With HSE06+D3(BJ), we obtain for K2Ga2S3Te (P3m1) (at 1 GPa) a theoretical E_gap of 0.00 eV.
Calculations on the (100) face of monoclinic Ru4NiSi5 (C2/m, #12) (11.7 Å thick layer) with r2SCAN yield a theoretical E_gap of 0.00 eV.
With GW (G₀W₀@r²SCAN), we obtain for NaHS (I4/m) (+2.4% biaxial strain in the (001) plane, other dimensions held) a theoretical E_gap of 5.02 eV.
Calculations on monoclinic Rb3Cu2PuCl9 (C2/m, #12) with HSE06 yield a theoretical E_gap of 0.00 eV.
With HSE06, we obtain for orthorhombic ordered Ba0.75Ca0.25O (Cmmm, #65) a theoretical E_gap of 3.16 eV.
With r2SCAN, we obtain for tetragonal BaLa2Mn4As4O2 (I4/mmm, #139) a theoretical E_gap of 0.82 eV.
Calculations on Ba3Al3N5 (P-1) with G0W0 with spin-orbit coupling yield a theoretical E_gap of 3.03 eV.
Calculations on V6Sn2C (P-62m) with r2SCAN yield a theoretical E_gap of 0.00 eV.
Calculations on tetragonal Cs2AgNiCl6 (I4/mmm, #139) with HSE06 yield a theoretical E_gap of 0.43 eV.
Calculations on tetragonal Sn2SeO5 (P-421c, #114) (lattice parameters set to Sn2SO5 values) with HSE06 yield a theoretical E_gap of 3.95 eV.
Calculations on monoclinic LiAu4In (C2/m, #12) with r2SCAN yield a theoretical E_gap of 0.00 eV.
Calculations on cubic TaRuNi4 (F-43m, #216) with HISS yield a theoretical E_gap of 0.00 eV.
Calculations on C9H6N6 (P-1) with r²SCAN+rVV10 yield a theoretical E_gap of 3.55 eV.
With r2SCAN, we obtain for V7Mn6Fe2 (P2/m) a theoretical E_gap of 0.00 eV.
Calculations on tetragonal ordered BeTe0.5Se0.5 (P-4m2, #115) with HSE06 yield a theoretical E_gap of 2.62 eV.
Calculations on orthorhombic HgGa2Se3 (Pmma, #51) with G0W0 with spin-orbit coupling yield a theoretical E_gap of 1.00 eV.
With HSE06, we obtain for Mg3P2 (Ia-3) a theoretical E_gap of 2.23 eV. When Mg3P2 (Ia-3) is measured, the band gap is 1.6 eV (approximate value).
With HSE06, we obtain for monoclinic Cs4AsF (C2/c, #15) a theoretical E_gap of 0.41 eV.
Calculations on rhombohedral ordered CdS0.4Se0.6 (R3m, #160) with vdW-DF2 (remark: doubtful: the gap is so narrow that the bands may be crossed or inverted) yield a theoretical E_gap of 0.12 eV.
With r2SCAN, we obtain for monoclinic VFe2Pt8 (C2/m, #12) a theoretical E_gap of 0.00 eV.
With HSE06, we obtain for cubic LiVRhGa (F-43m, #216) a theoretical E_gap of 1.03 eV.
With PBEsol+DMFT, we obtain for Sr2CuSb2O8 (C2/m) (on the lattice of Sr2CuP2O8) a theoretical E_gap of 2.71 eV.
With r2SCAN, we obtain for tetragonal Nb2CoIrSi2 (P-4m2, #115) ((1,1) superlattice) a theoretical E_gap of 0.58 eV.
Calculations on orthorhombic Al4NAs3 (Pmm2, #25) (lattice parameters set to Ga4NAs3 values) with LDA yield a theoretical E_gap of 0.00 eV.
Calculations on monoclinic GdSiO (C2/m, #12) (+1% uniaxial strain parallel to [11-20]) with r²SCANh (remark: doubtful: the k-points may have missed a band edge, or a crossing of bands) yield a theoretical E_gap of 1.22 eV.
Calculations on orthorhombic ordered AlAs0.75Sb0.25 (Pmm2, #25) (pressurized to 4.5 GPa) with HSE06 yield a theoretical E_gap of 1.34 eV.
Calculations on orthorhombic Ti3TaC3 (Cmcm, #63) with PBEsol+DMFT yield a theoretical E_gap of 0.00 eV.
Calculations on triclinic ordered CuGaS0.5Te1.5 (P1, #1) with M08-SO yield a theoretical E_gap of 3.47 eV.
Calculations on hexagonal BaRh3Ge2 (P6/mmm, #191) with HSE06 yield a theoretical E_gap of 0.00 eV.
With r2SCAN, we obtain for orthorhombic LaYSc2 (Amm2, #38) a theoretical E_gap of 0.00 eV.
With DD-r²SCANH, we obtain for triclinic CH3F2NOS (P-1, #2) (pressurized to 1 GPa) a theoretical E_gap of 9.56 eV.
Calculations on monoclinic InGaS3 (P21/m, #11) (lattice parameters set to InGaSe3 values) with LDA yield a theoretical E_gap of 0.85 eV. In experiments on unstrained InGaS3 (P61), the band gap is 2.73 eV (imaging spectroscopic ellipsometry).